Tables give the first electron affinity of Tl as 0.32 eV. N has no positive first electron affinity: its atomic anion is unbound.